Simulation summary

* Zn2Mo3O8 in No. 186, DFT+U geometry obtained with the r2SCAN functional: G0W0 from PBE calculated smallest direct gap 2.76 eV [lab value: smallest direct gap = 1.9 eV (single crystal, photoelectrochemical photocurrent spectrum)]
* RhFe3 in Pmmn: r²SCAN (remark: doubtful: it relaxed to a cell whose proportions differ from the given one's by over 8%) formation energy 0.00 eV/atom